Simulation summary

| Compound | Symmetry | System | measured | Theory | Remark | Result |
|---|---|---|---|---|---|---|
| sodium tricyanomethanide | P63/mmc | nonmagnetic calculation | - | r2SCAN | - | ΔE_f 0.02 eV/atom |
| CaMg2Sb2 | P-3m1 | +1% (0001) biaxial strain | unstrained CaMg2Sb2 (P-3m1): volume 28.51 Å³/atom (diffraction) | PET-OMAD-S+D3(BJ) (machine-learned potential) | - | volume 26.7 Å^3/atom |
| Cs3Cu3As2 | R-3m | - | - | PBE | - | magnetic moment per atom 0.00 μ_B/atom |
| vacancy-ordered double perovskite cesium hafnium iodide | - | - | - | r2SCAN+rVV10 | - | ρ_calc 5.16 g/cc; energy above the convex hull of competing phases -69 meV atom⁻¹; E_coh 3.34 eV/atom |
| LiRu2Rh2 | R-3m | - | - | PBEsol with the coupling to phonons | - | γ 10.58 mJ/(mol K²) |
| Heusler TmPd2In | - | - | - | r2SCAN | - | ΔE_f -0.91 eV/atom |
| Cs3Au3Sb2 | R-3m | - | - | r2SCAN+rVV10 with independent particles and r2SCAN+rVV10's gap, where absorption reaches 1 per μm | by direct transitions alone, 0.19 eV above the indirect gap | threshold energy hν for an absorption coefficient of 1 per micron 1.60 eV |
| MgGeN2 | R3m | +0.75% biaxial strain in the (0001) plane | - | PBEsol | - | v_t (polycrystal) 4.017 km/s; Debye temperature from elastic constants 580.0 K |
| Na2SiO3 | Cmc21 | - | density 2.614 g/cm³ | r2SCAN+rVV10 | - | ρ_calc 2.68 g/cc; energy above the convex hull of competing phases -47 meV atom⁻¹; E_coh 5.19 eV/atom |
| Ca3H4Br2 | I4/mmm | - | - | r2SCAN+rVV10 | - | ΔE_f -1.26 eV/atom |
| ThI3Br | P41 | - | - | r2SCAN+rVV10 | - | ρ_calc 6.17 g/cc; energy above the convex hull of competing phases 15 meV atom⁻¹; E_coh 3.97 eV/atom |
| ordered Ba0.25Sr0.25Ca0.5TiO3 | I4/mmm | - | - | PBE | doubtful: the cell and its end members may not have kept one structure | alloy formation enthalpy from the P4/mmm parent compounds BaCaTi2O6 and SrCaTi2O6 1.971 meV atom⁻¹ |